DFT results

r²SCAN+rVV10 predicts that PdSiSeS₂ [C2/m, monoclinic] has a bulk modulus B_0 of 28 GPa.
When TiTe2 (P-3m1) is measured, the bulk modulus is 28.6 GPa (1T, CdI2-type trigonal, powder, high-pressure synchrotron XRD). r²SCAN+rVV10 gives 1T-TiTe2 [P-3m1] a bulk modulus B_0 of 31 GPa.